First-principles data

| crystal | symmetry | system | theory | remark | result | expt. |
|---|---|---|---|---|---|---|
| Cd3BeSe4 | P-43m | Be vacancy | r2SCAN+rVV10 with HSE06 band edges | - | no-phonon line energy for electron trapping by the defect in charge state -1 1.19 eV; Franck-Condon shift d_FC for capture of an electron by a center of charge -1 0.56 eV; average phonon energy ⟨ħω⟩ for electron trapping at a defect of charge -1 16 meV; lower limit on the Huang–Rhys factor for electron capture by a center of charge -1 36.1; classical electron capture barrier for charge state -1 0.17 eV; PL peak position for radiative electron capture by the -1 charge state 0.62 eV | - |
| amorphous Ge42S24Te22Se12 | - | - | r2SCAN with HSE06's shift | a learned potential made the glass; this method failed a lab check: Tauc gap, between like materials | calculated optical band gap (Tauc) 0.806 eV | - |
| C10H4Br4N2 | Cc | - | r2SCAN+rVV10 | - | hole effective mass m_h* at 10° to the [10−1] axis 5.4 m_0; hole effective mass m_h* at 11° to the [101] axis 16 m_0; m_h* along b 45 m_0 | - |
| Ba2RhOF6 | Cc | - | r²SCAN | - | nearest-neighbour bond length d(Rh–O) 1.88 Å; nearest-neighbour bond length d(Rh–F) 1.96 Å; nearest-neighbour bond length d(Ba–F) 2.60 Å | - |
| ScCu3Al2 | P63/mmc | (0001) surface | r²SCAN | - | surface energy per unit area 1.69 J m⁻² | - |
| SrCuTeF | P4/nmm | free carriers (electrons) | r2SCAN + spin-orbit coupling | - | peak τ-scaled power factor σS²/τ at 300 K 3.8 ×10¹⁰ W/(m K² s); peak τ-scaled power factor σS²/τ at 600 K 18 ×10¹⁰ W/(m K² s); peak τ-scaled power factor σS²/τ at 900 K 43 ×10¹⁰ W/(m K² s) | - |
| Ba4Ga2O7 | P21/c | Ga interstitial, in the growth that favours it most | r2SCAN with HSE06 band edges | - | formation energy E_f of the defect with charge -3 for a Fermi level at the top of the valence band 15.99 eV | - |
| In13Sn3 | Amm2 | - | r²SCAN | - | per-atom electron population of the occupied In(5s) states 1.3; band center ε_5s − E_F of occupied In states -4.59 eV; per-atom electron population of the occupied In(5p) states 1.7; band center ε_5p − E_F of occupied In states -3.54 eV; per-atom electron population of the occupied Sn(5s) states 1.5; band center ε_5s − E_F of occupied Sn states -6.56 eV | - |
| Rb2PbO3 | Cmc21 | - | r²SCAN | - | per-atom electron population of the occupied Rb(4p) states 6.0; occupied Rb 4p band center relative to the valence band maximum -9.41 eV; per-atom electron population of the occupied Pb(6s) states 1.0; occupied Pb 6s band center relative to the valence band maximum -6.17 eV; per-atom electron population of the occupied Pb(6p) states 1.0; occupied Pb 6p band center relative to the valence band maximum -2.33 eV | - |
| CoAuTe4 | P2/m | - | r2SCAN+rVV10 | - | net magnetization 0.02 Bohr magnetons per atom | - |
| AgBiZnO4 | Imma | free carriers (electrons) | HSE06 + spin-orbit coupling | - | thermoelectric power (TEP) at 300 K with doping of 1e+18 per cubic centimetre -324 μV K⁻¹; thermoelectric power (TEP) at 300 K with doping of 1e+19 per cubic centimetre -146 μV K⁻¹; thermoelectric power (TEP) at 300 K with doping of 1e+20 per cubic centimetre -42 μV K⁻¹ | - |
| K2CaThSe4 | P2/m | at 600 K | r2SCAN+rVV10 | - | cubic force at classical thermal amplitudes (% of harmonic) 29; four-phonon scattering as a percentage of all scattering of heat-carrying phonons 15; coherences' conductivity κ_C as a percentage of total lattice thermal conductivity 12 | - |
| V3MoCo3Al | P-6m2 | - | PET-OMat-S (machine-learned potential) | without LO-TO splitting | highest optical phonon frequency at Γ 374 1/cm | - |
| NbWRuC3 | Amm2 | - | PET-MAD-S 1.6 (machine-learned potential) | - | lowest zone-centre optic mode frequency (negative when imaginary) 129.8 1/cm | - |
| AgMg2InSe4 | Cm | hole-type charge carriers | HSE06 + spin-orbit coupling | - | peak τ-scaled power factor σS²/τ at 300 K 12 ×10¹⁰ W/(m K² s); peak τ-scaled power factor σS²/τ at 600 K 22 ×10¹⁰ W/(m K² s); peak τ-scaled power factor σS²/τ at 900 K 28 ×10¹⁰ W/(m K² s) | - |
| PdGeS3 | C2/m | vacant S site, site 4i at 0.42 0 0.71 | r2SCAN+rVV10 with HSE06 band edges | - | emission linewidth at 300 K for hole capture by the -1 charge state 0.30 eV | - |
| Y6Ge2SbSe3 | C2/m | - | r2SCAN+rVV10 | - | intensity reflection coefficient at 450 nm 34 %; intensity reflection coefficient at 550 nm 33 %; intensity reflection coefficient at 633 nm 36 %; intensity reflection coefficient at 650 nm 37 % | - |
| CaCu3Ga2Nb2O12 | Pn-3 | - | r2SCAN+U | - | energy above the convex hull 39 meV atom⁻¹; mass density 5.98 g/cm3 | - |
| MgV4O10·4H2O | P-1 | (010) surface, ending in O over O and H | r2SCAN+U | - | displacement of surface oxygen atoms away from the middle of the slab -0.01 Å | - |
| ordered Mg0.6Zn0.2Hg0.2S0.2Te0.8 | Cm | - | HSE06 | doubtful: the cell and its end members may not have kept one structure | ΔE_mix vs. R3m Mg3Zn2STe4 and R3m Mg3Hg2STe4 -2.541 meV atom⁻¹ | - |
| Pd3B(10-10) surface | P6322 | Pd2B-terminated, with Pd2B beneath | r²SCAN | - | work function 4.81 eV | - |
| ordered Y3Mg1.5Zn0.5 | P21/m | - | r²SCAN | - | Drude plasma frequency 1.45 eV; root mean square (RMS) electron velocity on the Fermi surface 1.59 ×10⁵ m/s; ρλ 40.2 ×10⁻¹⁶ Ω m²; plasma frequency along the direction where it is lowest 1.23 eV; largest principal value of ω_p 1.74 eV; resistivity–mean free path product along the best axis 28.9 ×10⁻¹⁶ Ω m² | - |
| chalcopyrite ZnSnP2 | I-42d | - | rVV10 | without LO-TO splitting | highest optical phonon frequency at Γ 335 1/cm | - |
| YCu2 | Imma | - | optB86b-vdW | - | a 4.256 Å; cell length b 6.776 Å; c-axis length 7.302 Å | a = 4.308, b = 6.891, c = 7.303 Å (diffraction, on the paper's own axes) |